{"compound": "PrBiTe₂Cl₂", "space_group": "P4mm", "method": "PBE+D3(BJ)", "theoretical energy gap [eV]": 0.00}
{"compound": "BaI₂ (barium diiodide)", "space_group": "Pnma", "method": "r2SCAN+rVV10", "crystallographic density Dx [g/cc]": 4.53, "decomposition energy ΔEd (compound minus competing phases) [meV/atom]": 39, "atomization energy per atom [eV per atom]": 3.77, "experiment": "density = 5.15 g/cm³ (printed as specific gravity), cohesive energy = 244.8 kcal/mol (298 K)"}
{"compound": "cristobalite-type boron arsenate", "space_group": "I4̄", "system": "at 10 GPa", "method": "DFT-PBEsol", "theoretical direct band gap [eV]": 4.782}
{"compound": "LiMgPdSn-type CrFeCoGa", "method": "DFT-r2SCAN", "crystallographic density Dx [g/cc]": 8.16, "decomposition energy ΔEd (compound minus competing phases) [meV/atom]": 180, "atomization energy per atom [eV per atom]": 3.92, "N(EF) [per eV per atom]": 0.33}
{"compound": "Nd3AgSiSe7", "space_group": "P63", "method": "r2SCAN+rVV10", "max. k_t² [%]": 2.4, "maximum longitudinal piezoelectric strain coefficient [pC/N]": 10.4, "highest longitudinal piezoelectric stress constant [C m⁻²]": 0.61, "maximum effective transverse piezoelectric coefficient e31,f [C m⁻²]": 0.61, "maximum longitudinal piezoelectric voltage coefficient [mV m/N]": 70.3, "maximum energy harvesting figure of merit e31,f²/ε [GPa]": 2.7}
{"compound": "SrHf(BO₃)₂", "space_group": "P2₁/m", "method": "DD-r2SCANH with spin-orbit coupling", "DD-r2SCANH minimum direct gap minus fundamental gap [eV]": 0.03}
{"compound": "Fe₄(OH)F₇", "space_group": "P1", "method": "r2SCAN+U", "formation energy per atom [eV per atom]": -2.26}
{"compound": "wurtzite zinc monoxide", "system": "+0.75% uniaxial strain along [0001]", "method": "GW (G0W0 from PBE)", "theoretical energy gap [eV]": 1.83, "experiment": "unstrained ZnO (P63mc): band gap = 3.44 eV (0 K, direct)"}
{"compound": "PbBrF", "space_group": "P4/nmm", "method": "DFT-HSE06", "theoretical minimum direct band gap [eV]": 3.59, "crystallographic density Dx [g/cc]": 7.32, "decomposition energy ΔEd (compound minus competing phases) [meV/atom]": -18}
{"compound": "Pd2Te", "space_group": "Cmcm", "method": "vdW-DF-cx", "net magnetization [Bohr magnetons per atom]": 0.00}
{"compound": "K₂(NO₂)I", "space_group": "Cm", "method": "DFT-r2SCAN", "net magnetization [Bohr magnetons per atom]": 0.00}
{"compound": "Pa (protactinium metal)", "space_group": "Fm3̄m", "method": "PET-OMat, quasi-harmonic to first order (on a structure that the potential relaxed and DFT didn't)", "direction-averaged linear CTE at 300 K (MLIP) [ppm/°C]": 7.6, "linear thermal expansivity α averaged over 300–1000 K with a machine-learned force field [ppm/°C]": 7.7, "thermodynamic Grüneisen parameter at 300 K computed with a machine-learned interatomic potential": 1.12, "linear thermal expansion coefficient along the a axis at 300 K from a machine-learning potential [ppm/°C]": 7.6, "MLIP-predicted axial thermal expansion coefficient αb at 300 K [ppm/°C]": 7.6, "MLIP-predicted c-axis CTE at 300 K [ppm/°C]": 7.6, "experiment": "Pa (I4/mmm): linear thermal expansion coefficient = 11.2 10⁻⁶/K (298 K), linear thermal expansion coefficient = 9.9 10⁻⁶/K (303 to 973 K); Pa (body-centred tetragonal, I4/mmm): linear thermal expansion coefficient = 9.7 10⁻⁶/K (298 K)"}
{"compound": "thallium cadmium hafnium selenide (Tl₂CdHfSe₄)", "space_group": "I4̄2m", "method": "DFT-PBEsol", "net magnetization [Bohr magnetons per atom]": 0.00}
{"compound": "Lu (lutecium)", "space_group": "P6₃/mmc", "method": "PET-OMAD-S (machine-learned potential)", "incompressibility [GPa]": 48, "experiment": "bulk modulus = 47.6 GPa (CRC handbook value)"}
{"compound": "MgZnSn2O6", "space_group": "R3", "method": "DFT-PBE", "electron effective mass [m0]": 0.23}
{"compound": "La2MoO6", "space_group": "P31m", "method": "DFT-r2SCAN", "crystallographic density Dx [g/cc]": 5.02, "decomposition energy ΔEd (compound minus competing phases) [meV/atom]": 376, "atomization energy per atom [eV per atom]": 6.20}
{"compound": "intermetallic VNi₃", "space_group": "I4/mmm", "system": "on the lattice of NbNi3", "method": "DFT-PBEsol", "DOS near EF (about ±0.2 eV) [states/eV per atom]": 0.758, "average vF [10⁵ m/s]": 2.485, "largest local magnetic moment (spin contribution) [Bohr magnetons]": 0.000}
{"compound": "ScSbSe₂Te", "space_group": "R3m", "system": "two-dimensional (2D) nanosheet, 3 layers", "method": "MACE-MPA-0+D3(BJ) (machine-learned potential)", "cleavage energy [J/m^2]": 0.52}
{"compound": "CaSiN₂ (calcium silicon nitride)", "space_group": "I4̄2d", "method": "DFT-PBEsol", "formation energy per atom [eV per atom]": -1.35}
{"compound": "intermetallic NbZn₂Ga", "space_group": "P4₂/mmc", "method": "DFT-r2SCAN", "average volume per atom [A^3/atom]": 14.9}
{"compound": "rubidium lithium iron chloride (Rb₂LiFeCl₆)", "space_group": "P4/mbm", "method": "r2SCAN+U+rVV10", "site magnetic moment (max.) [Bohr magnetons]": 3.97, "μ0M [T]": 0.00, "energy change from FM to the most stable non-FM ordering [meV per magnetic atom]": -118.9}
{"compound": "Ac₂OsSiAs", "space_group": "P4/nmm", "method": "DFT-r2SCAN", "crystallographic density Dx [g/cc]": 8.89, "decomposition energy ΔEd (compound minus competing phases) [meV/atom]": 47, "atomization energy per atom [eV per atom]": 5.58, "N(EF) [per eV per atom]": 0.66}
{"compound": "intermetallic ZrTaAl₂", "space_group": "P4/mmm", "method": "DFT-PBEsol", "lowest zone-center optical phonon frequency (negative if imaginary) [cm^-1]": 103.1, "basal-plane resistivity due to electron-phonon scattering at 300 K [micro-ohm cm]": 16.43, "ρph(300 K) along c [micro-ohm cm]": 19.64, "EPC constant λ": 0.473, "electron mean free path at 300 K [nm]": 7.430}
{"compound": "LiBH₄ (lithium tetrahydridoborate)", "space_group": "F4̄3m", "method": "r2SCAN, static, by perturbation theory", "static powder d_eff [pm/V]": 0.17, "static SHG d_max (parallel polarizations) [pm/V]": 0.23}
{"compound": "lithium gold phosphide (LiAu₂P)", "space_group": "I4₁/amd", "method": "r2SCAN+rVV10", "crystallographic density Dx [g/cc]": 9.10, "decomposition energy ΔEd (compound minus competing phases) [meV/atom]": -24, "atomization energy per atom [eV per atom]": 3.59}
{"compound": "YScS₂I₂", "space_group": "Pmm2", "method": "DFT-HSE06", "theoretical minimum direct band gap [eV]": 2.98}
{"compound": "Na₂Si₂O₅ (disodium disilicate)", "space_group": "Pbcn", "method": "DFT-HSE06", "theoretical energy gap [eV]": 6.38}
{"compound": "calcium silver antimonide (CaAgSb)", "space_group": "P6₃mc", "system": "temperature: 300", "method": "PET-OMAD, anharmonic (SCPH), static frequency at 300 K (on a structure that the potential relaxed and DFT didn't)", "static SCPH frequency of the lowest zone-center optical mode at 300 K using an MLIP [cm^-1]": 65}
{"compound": "Zn₂(NH₂)F₃", "space_group": "Pnma", "method": "r2SCAN+rVV10", "remark": "without LO-TO splitting", "highest-frequency Γ mode without LO–TO splitting [cm^-1]": 3515}
{"compound": "S₃O₈", "space_group": "P1", "method": "r2SCAN+rVV10", "average volume per atom [A^3/atom]": 15.4}
{"compound": "potassium cadmium tin sulfide (K₂CdSnS₄)", "space_group": "I4̄", "method": "DFT-r2SCAN", "crystallographic density Dx [g/cc]": 3.15, "decomposition energy ΔEd (compound minus competing phases) [meV/atom]": 14, "atomization energy per atom [eV per atom]": 3.25, "experiment": "K2CdSnS4 (monoclinic): density = 3.209 g/cm³ (X-ray density)"}
{"compound": "sodium titanium oxide (Na₂TiO₃)", "space_group": "P1̄", "method": "DFT-HSE06", "theoretical energy gap [eV]": 5.05}